an estimate of Ce³⁺'s light (PBEsol ΔSCF and a learned potential's force constants) run on Ca4ZnO5 in I4 finished: Ce(III) luminescence Stokes shift (est.) = 0.30 eV, estimated FWHM of each of the two Ce³⁺ emission bands at 300 K = 233 meV